DFT results

With r2SCAN+rVV10, we obtain for RbCaSb (P4/nmm) a frequency of the highest optical mode at q = 0 neglecting LO–TO splitting of 204 1/cm.
Calculations on Li2TiTeO6 (No. 146) with r2SCAN+rVV10 yield a frequency of the highest optical mode at q = 0 neglecting LO–TO splitting of 824 1/cm, a dominant Raman peak position (120–400 cm⁻¹ window) of 367 1/cm, a scattering efficiency S of the strongest band at Raman shifts from 120 to 400 cm⁻¹ of 245.6 10⁻⁹ per cm and steradian, a Raman efficiency summed over all non-longitudinal modes between 120 and 400 cm⁻¹ of 852.6 10⁻⁹ per cm and steradian and a peak area of the strongest Raman mode in the 120–400 cm⁻¹ region normalized to the area of the entire spectrum of 16 %.
Calculations on KCu4Sb2 (No. 166) with DFT (r2SCAN) yield a frequency of the highest optical mode at q = 0 neglecting LO–TO splitting of 200 1/cm, a lowest optical phonon frequency of 9 1/cm and a K vibrational wavenumber (in phase with its own images) of 99 1/cm.
Calculations on CsIn(SeO3)2 (No. 166) with r2SCAN+rVV10 yield a frequency of the highest optical mode at q = 0 neglecting LO–TO splitting of 825 1/cm, a scattering efficiency S of the strongest band at Raman shifts from 120 to 400 cm⁻¹ of 36.7 10⁻⁹ per cm and steradian, a Raman efficiency summed over all non-longitudinal modes between 120 and 400 cm⁻¹ of 69.6 10⁻⁹ per cm and steradian and a peak area of the strongest Raman mode in the 120–400 cm⁻¹ region normalized to the area of the entire spectrum of 10 %.
Calculations on Sr3O2(CN2) (No. 164) with DFT (r2SCAN) yield a frequency of the highest optical mode at q = 0 neglecting LO–TO splitting of 2170 1/cm, a dominant Raman peak position (120–400 cm⁻¹ window) of 258 1/cm, a scattering efficiency S of the strongest band at Raman shifts from 120 to 400 cm⁻¹ of 97.8 10⁻⁹ per cm and steradian, a Raman efficiency summed over all non-longitudinal modes between 120 and 400 cm⁻¹ of 162.9 10⁻⁹ per cm and steradian and a peak area of the strongest Raman mode in the 120–400 cm⁻¹ region normalized to the area of the entire spectrum of 24 %.
Calculations on K2LiCoF6 (No. 225) with r2SCAN+rVV10 yield a frequency of the highest optical mode at q = 0 neglecting LO–TO splitting of 559 1/cm, a wavenumber of the most intense Raman band of 559 1/cm, a scattering efficiency S of the strongest band at Raman shifts above 50 cm⁻¹ of 67.2 10⁻⁹ per cm and steradian, a combined scattering efficiency of all Raman peaks above 50 cm⁻¹ (longitudinal optical phonons omitted) of 134.7 10⁻⁹ per cm and steradian and a contribution of the strongest Raman mode to the total peak area above 50 cm⁻¹ (without longitudinal optical modes) of 50 %.
With DFT (r2SCAN), we obtain for BaCd2Tl2 (I4/mmm) a frequency of the highest optical mode at q = 0 neglecting LO–TO splitting of 142 1/cm, a lowest optical phonon frequency of 35 1/cm and a Ba vibrational wavenumber (in phase with its own images) of 60 1/cm.
Calculations on NaIr(SO4)2 (P-3) with DFT (r2SCAN) yield a frequency of the highest optical mode at q = 0 neglecting LO–TO splitting of 1279 1/cm, a strongest IR peak wavenumber of 988 1/cm, a relative contribution of the strongest band to the total infrared intensity of 63 %, an integrated molar absorption coefficient of the strongest IR line of 5490 km/mol per formula unit and a volume-normalized sum of all IR mode intensities of 59.64 km/mol per Å³.
Calculations on LiCa2MnH6 (Fm-3m) with DFT (r2SCAN) yield a frequency of the highest optical mode at q = 0 neglecting LO–TO splitting of 1688 1/cm, a strongest IR peak wavenumber of 1565 1/cm, a relative contribution of the strongest band to the total infrared intensity of 60 %, an integrated molar absorption coefficient of the strongest IR line of 4833 km/mol per formula unit and a volume-normalized sum of all IR mode intensities of 89.06 km/mol per Å³.
With DFT (r2SCAN), we obtain for Rb3PdAuO4 (No. 63) a frequency of the highest optical mode at q = 0 neglecting LO–TO splitting of 604 1/cm, a strongest IR peak wavenumber of 477 1/cm, a relative contribution of the strongest band to the total infrared intensity of 47 %, an integrated molar absorption coefficient of the strongest IR line of 1419 km/mol per formula unit and a volume-normalized sum of all IR mode intensities of 16.86 km/mol per Å³.
Calculations on potassium isocyanate (No. 57) with DFT (r2SCAN) yield a frequency of the highest optical mode at q = 0 neglecting LO–TO splitting of 2225 1/cm, a wavenumber of the most intense Raman band of 146 1/cm, a scattering efficiency S of the strongest band at Raman shifts above 50 cm⁻¹ of 86.7 10⁻⁹ per cm and steradian, a combined scattering efficiency of all Raman peaks above 50 cm⁻¹ (longitudinal optical phonons omitted) of 363.3 10⁻⁹ per cm and steradian and a contribution of the strongest Raman mode to the total peak area above 50 cm⁻¹ (without longitudinal optical modes) of 24 %.
With r2SCAN+rVV10, we obtain for KBa2SbO (No. 63) a frequency of the highest optical mode at q = 0 neglecting LO–TO splitting of 390 1/cm, a wavenumber of the most intense Raman band of 59 1/cm, a scattering efficiency S of the strongest band at Raman shifts above 50 cm⁻¹ of 347.3 10⁻⁹ per cm and steradian, a combined scattering efficiency of all Raman peaks above 50 cm⁻¹ (longitudinal optical phonons omitted) of 951.4 10⁻⁹ per cm and steradian and an integrated intensity of the strongest Raman mode normalized to the total spectral area of 37 %.
With r2SCAN+rVV10, we obtain for BaHfCl6 (No. 163) a frequency of the highest optical mode at q = 0 neglecting LO–TO splitting of 338 1/cm, a scattering efficiency S of the strongest band at Raman shifts from 120 to 400 cm⁻¹ of 66.7 10⁻⁹ per cm and steradian, a Raman efficiency summed over all non-longitudinal modes between 120 and 400 cm⁻¹ of 229.8 10⁻⁹ per cm and steradian and a peak area of the strongest Raman mode in the 120–400 cm⁻¹ region normalized to the area of the entire spectrum of 22 %.
Calculations on Na3H2 (No. 221) with DFT (r2SCAN) yield a frequency of the highest optical mode at q = 0 neglecting LO–TO splitting of 659 1/cm and a lowest optical phonon frequency of -585 1/cm.
With r2SCAN+rVV10, we obtain for Cs5(N3)Cl4 (No. 123) a frequency of the highest optical mode at q = 0 neglecting LO–TO splitting of 2169 1/cm, a scattering efficiency S of the strongest band at Raman shifts from 120 to 400 cm⁻¹ of 0.0 10⁻⁹ per cm and steradian, a Raman efficiency summed over all non-longitudinal modes between 120 and 400 cm⁻¹ of 0.0 10⁻⁹ per cm and steradian and a peak area of the strongest Raman mode in the 120–400 cm⁻¹ region normalized to the area of the entire spectrum of 0.0 %.
Calculations on LiN (No. 71) with DFT (r2SCAN) yield a frequency of the highest optical mode at q = 0 neglecting LO–TO splitting of 1505 1/cm, a lowest optical phonon frequency of 321 1/cm and an rms vibrational wavenumber of 559 1/cm.
Calculations on Sr(BrO3)2·H2O (No. 15) with DFT (r2SCAN) yield a frequency of the highest optical mode at q = 0 neglecting LO–TO splitting of 3642 1/cm, a dominant Raman peak position (700–1400 cm⁻¹ window) of 844 1/cm, a scattering efficiency S of the strongest band at Raman shifts from 700 to 1400 cm⁻¹ of 287.7 10⁻⁹ per cm and steradian, a Raman efficiency summed over all non-longitudinal modes between 700 and 1400 cm⁻¹ of 633.9 10⁻⁹ per cm and steradian and a peak area of the strongest Raman mode in the 700–1400 cm⁻¹ region normalized to the area of the entire spectrum of 30 %.
With DFT (r2SCAN), we obtain for bismuthyl fluoride (No. 198) a frequency of the highest optical mode at q = 0 neglecting LO–TO splitting of 532 1/cm, a dominant Raman peak position (120–400 cm⁻¹ window) of 232 1/cm, a scattering efficiency S of the strongest band at Raman shifts from 120 to 400 cm⁻¹ of 273.2 10⁻⁹ per cm and steradian, a Raman efficiency summed over all non-longitudinal modes between 120 and 400 cm⁻¹ of 573.6 10⁻⁹ per cm and steradian and a peak area of the strongest Raman mode in the 120–400 cm⁻¹ region normalized to the area of the entire spectrum of 20 %.
Experimentally, LaTaO4 (P21/c) has a highest zone-centre phonon of 832 cm⁻¹ (polycrystal, 97.5% dense, infrared reflectivity fit). Calculations on LaTaO4 (C2/c) with DFT (r2SCAN) yield a frequency of the highest optical mode at q = 0 neglecting LO–TO splitting of 803 1/cm, a dominant Raman peak position (120–400 cm⁻¹ window) of 335 1/cm, a scattering efficiency S of the strongest band at Raman shifts from 120 to 400 cm⁻¹ of 178.2 10⁻⁹ per cm and steradian, a Raman efficiency summed over all non-longitudinal modes between 120 and 400 cm⁻¹ of 478.9 10⁻⁹ per cm and steradian and a peak area of the strongest Raman mode in the 120–400 cm⁻¹ region normalized to the area of the entire spectrum of 18 %.
Calculations on Zr2BeSi (No. 38) with DFT (r2SCAN) yield a frequency of the highest optical mode at q = 0 neglecting LO–TO splitting of 565 1/cm, a lowest optical phonon frequency of 178 1/cm and an rms vibrational wavenumber of 311 1/cm.
Calculations on Rb2Al2Sb2O7 (No. 164) with DFT (r2SCAN) yield a frequency of the highest optical mode at q = 0 neglecting LO–TO splitting of 1008 1/cm, a dominant Raman peak position (120–400 cm⁻¹ window) of 232 1/cm, a scattering efficiency S of the strongest band at Raman shifts from 120 to 400 cm⁻¹ of 34.6 10⁻⁹ per cm and steradian, a Raman efficiency summed over all non-longitudinal modes between 120 and 400 cm⁻¹ of 69.4 10⁻⁹ per cm and steradian and a peak area of the strongest Raman mode in the 120–400 cm⁻¹ region normalized to the area of the entire spectrum of 12 %.
With DFT (r2SCAN), we obtain for Cs2CdP2O7 (No. 15) a frequency of the highest optical mode at q = 0 neglecting LO–TO splitting of 1125 1/cm, a dominant Raman peak position (120–400 cm⁻¹ window) of 187 1/cm, a scattering efficiency S of the strongest band at Raman shifts from 120 to 400 cm⁻¹ of 17.6 10⁻⁹ per cm and steradian, a Raman efficiency summed over all non-longitudinal modes between 120 and 400 cm⁻¹ of 32.9 10⁻⁹ per cm and steradian and a peak area of the strongest Raman mode in the 120–400 cm⁻¹ region normalized to the area of the entire spectrum of 12 %.
As measured, Cs2NaScCl6 (Fm-3m) has a highest zone-centre phonon of 294 cm⁻¹ (Raman spectroscopy). With r2SCAN+rVV10, we obtain for double perovskite cesium sodium scandium chloride (No. 225) a frequency of the highest optical mode at q = 0 neglecting LO–TO splitting of 304 1/cm, a dominant Raman peak position (120–400 cm⁻¹ window) of 147 1/cm, a scattering efficiency S of the strongest band at Raman shifts from 120 to 400 cm⁻¹ of 115.0 10⁻⁹ per cm and steradian, a Raman efficiency summed over all non-longitudinal modes between 120 and 400 cm⁻¹ of 171.6 10⁻⁹ per cm and steradian and a peak area of the strongest Raman mode in the 120–400 cm⁻¹ region normalized to the area of the entire spectrum of 61 %.
With DFT (r2SCAN), we obtain for LuNiGa2 (No. 63) a frequency of the highest optical mode at q = 0 neglecting LO–TO splitting of 237 1/cm, a lowest optical phonon frequency of 88 1/cm and a Lu vibrational wavenumber (in phase with its own images) of 107 1/cm.
With DFT (r2SCAN), we obtain for YTh3 (R-3m) a frequency of the highest optical mode at q = 0 neglecting LO–TO splitting of 116 1/cm, a lowest optical phonon frequency of 34 1/cm and an Y vibrational wavenumber (in phase with its own images) of 72 1/cm.
Calculations on ZrTi2H4 (Fd-3m) with DFT (r2SCAN) yield a frequency of the highest optical mode at q = 0 neglecting LO–TO splitting of 1457 1/cm, a lowest optical phonon frequency of 159 1/cm and a H vibrational wavenumber (in phase with its own images) of 1241 1/cm.